| Formula | Space group | System | Theory | Remark | Result | experiment |
|---|---|---|---|---|---|---|
| Sr3Ga3Ge2TaO14 | P321 | - | r²SCAN | - | total (electronic + ionic) dielectric constant 13.9 | - |
| InSbSe3 | No. 36 | - | rVV10 | - | lowest zone-centre optic mode frequency (negative when imaginary) 27.13 cm^-1 | - |
| SnRh2MgO6 | No. 146 | (0001) facet, terminated by Sn over 3 O, from the bulk band edges | HSE | - | E_vac − E_VBM 4.99 eV | - |
| ScPtCu2 | Pmmn | - | r²SCAN | - | n(Sc 3d) per atom summed over filled states 2.0; occupied Sc 3d band center relative to the Fermi level -2.87 eV; n(Pt 5d) per atom summed over filled states 9.1; occupied Pt 5d band center relative to the Fermi level -3.74 eV; n(Cu 3d) per atom summed over filled states 9.7; occupied Cu 3d band center relative to the Fermi level -3.03 eV | - |
| CoPO3F·3H2O | No. 2 | (101) facet, terminated by 2 H (out of OH2) over O, FH, O (out of OH2) and OH | r2SCAN+U+rVV10 | - | μ_loc (topmost Co atoms) 2.62 μB | - |
| Ir4CuAl5 | P4/mmm | - | r²SCAN | - | elastic stiffness constant C11 377 GPa; elastic stiffness constant C12 142 GPa; elastic stiffness constant C13 166 GPa; elastic stiffness constant C33 308 GPa; elastic stiffness constant C44 138 GPa; elastic stiffness constant C66 135 GPa | - |
| Cu2BeCl4 | No. 121 | - | r2SCAN+rVV10 | - | calculated bandgap energy 2.59 eV | - |
| Y2ScAl2 | Immm | - | r²SCAN | - | maximum ρλ over the transport axes 47.0 ×10⁻¹⁶ Ω m²; degree of spin polarization of the current 55 % | - |
| Lu2PbF8 | No. 12 | - | r2SCAN shifted to the HSE06 gap | - | refractive index extrapolated to infinite wavelength 1.68; high-frequency relative permittivity 2.81; n(589 nm) 1.69; long-wavelength birefringence 0.021; Δn at 589 nm 0.022; Abbe number (νd) 66 | - |
| Pt3La2Ge | No. 25 | (102) facet | r²SCAN | - | surface energy γ 0.96 J/m² | - |
| Fe3Se | No. 63 | - | MACE-MPA-0 (machine-learned potential) | - | cell volume per atom 13.0 Å3/atom | - |
| hexagonal cadmium(II) telluride | - | - | r²SCAN | - | cell volume per atom 35.3 Å3/atom | CdTe (F-43m): volume 34.01 Å³/atom (diffraction) |
| PtMgPr | No. 189 | (10-10) facet, terminated by Pr over Pt | r²SCAN | - | E_vac − EF 2.82 eV | - |
| YPbLiCl6 | No. 163 | - | r2SCAN+rVV10 shifted to the HSE06 gap | - | refractive index extrapolated to infinite wavelength 1.87; high-frequency relative permittivity 3.50; n(589 nm) 1.92; long-wavelength birefringence 0.007; Δn at 589 nm 0.006; Abbe number (νd) 27 | - |
| CoPt2NiSi2 | R3m | +0.75% biaxial strain in the (0001) plane | r²SCAN | - | lowest zone-centre optic mode frequency (negative when imaginary) 101.0 cm^-1 | - |
| K2RuONCl5 | Pnma | - | r²SCAN | - | electron mass parallel to the a-axis 5.5 m_0; electron m* (∥ c) 5.6 m_0; electron effective mass along [010] 13 m_0 | - |
| Pt(111) on Y2Si2O7(110) (thortveitite structure) | - | - | r2SCAN+rVV10 | this method failed a lab check: a work of adhesion's change between two substrates | work of interfacial separation per unit area 1.11 J/m²; work of adhesion Wad (at most 2γ_metal) 1.11 J/m²; θc 118 degrees | - |
| BeHg2Te3 | No. 36 | vacant Te site (Va_Te), Wyckoff site 8b, x = 0.15, y = 0.19, z = 0.39, growth conditions minimizing the defect formation energy | r2SCAN+rVV10 with HSE06 band edges | - | ΔEf(q = -4) with the Fermi energy at the VBM 5.87 eV | - |
| Cu2B2S3Se | Pc | -1.5% uniaxial strain along [100] | GGA-PBEsol | - | photon energy at which the absorption coefficient reaches 10 μm⁻¹ 2.718 eV; reflectance at 589 nm 30.92 %; n(589 nm) 3.504; extinction coefficient at 589 nm 0.036; n(193 nm) 2.673; extinction coefficient at 193 nm 1.569 | - |
| AuSnS2 | R-3m | - | r2SCAN+rVV10 | - | mean Au Bader volume 31.9 Å^3; mean Sn Bader volume 18.4 Å^3; mean S Bader volume 25.6 Å^3 | - |
| Ni9Hf2Te | No. 123 | - | r²SCAN | - | cell volume per atom 12.7 Å3/atom | - |
| Au3Sc3Sb4 | No. 220 | - | r²SCAN | - | Vzz(Sc) 0.71 ×10²¹ V/m²; EFG asymmetry parameter η at the Sc site 0.00; magnitude of CQ(Sc) 3.78 MHz; max. NQR freq. (Sc) 0.809 MHz; Vzz(Sb) -19.6 ×10²¹ V/m²; EFG asymmetry parameter η at the Sb site 0.00 | - |
| Al3NiCuRu | No. 156 | - | SCAN | - | electronic density of states near the Fermi level (within about 0.2 eV) 0.486 states/eV per atom | - |
| orthorhombic elemental iodine | - | - | RPBE | it relaxed far from the starting structure | lattice parameter a 10.990 Å; b 5.023 Å; cell parameter along the c axis 9.945 Å | a = 4.78, c = 9.77 Å (on the paper's own axes) |
| VMg3O4 | No. 13 | (100) in-plane biaxial strain of -3.6% | r²SCAN | - | cell volume per atom 8.9 Å3/atom | - |
| KZn(HSO4)(SO4)·2H2O | No. 1 | - | HSE | - | calculated bandgap energy 6.97 eV | - |
| Ni3Li5N3 | No. 189 | - | r²SCAN | - | ε″ (interband, 0.5 eV) 2.3; ε″ (interband, 0.75 eV) 2.7; ε″ (interband, 1 eV) 4.5; ε″ (interband, 1.25 eV) 3.3; ε″ (interband, 1.5 eV) 2.8; ε″ (interband, 2 eV) 4.4 | - |
| InAuPdLa | No. 160 | - | r²SCAN | metallic, and in good metals electrons carry most of the heat | electronic contribution to the thermal conductivity at 300 K (Wiedemann–Franz law) 21 W/mK; ratio of bulk modulus to shear modulus 3.09; longitudinal acoustic velocity 3.37 km s⁻¹; sound velocity vT (shear mode) 1.60 km s⁻¹; average sound velocity 1.80 km s⁻¹; T_Debye 188 K; κ_min 0.45 W/mK | - |
| Pd5Fe4B | No. 8 | - | r²SCAN | - | net magnetic moment μ 1.29 μB per atom | - |
| β-AuSe | C2/m | - | HSE | - | calculated minimum direct energy gap 1.33 eV; calculated band gap with SOC 0.14 eV; calculated direct gap Eg,dir with spin-orbit coupling included 1.34 eV | band gap 0.7 eV (β, bulk) |
| GaIn2Li3Te6 | No. 122 | (110) facet | r²SCAN | - | E_vac − E_VBM 5.84 eV | - |
| chromium(III) oxide chloride | No. 59 | - | r2SCAN+U+rVV10 | - | pressure coefficient of the band gap dE_g/dP -10.2 meV/GPa; calculated change in band gap per unit volumetric strain 0.32 eV; calculated change in the smallest direct energy gap per unit volumetric strain 0.09 eV; log-log slope of magnetic moment versus volume 0.04; bulk modulus B 31.5 GPa | bulk modulus 29 GPa (orthorhombic FeOCl-type layered ambient phase, single crystal, single-crystal x-ray diffraction in diamond anvil cell) |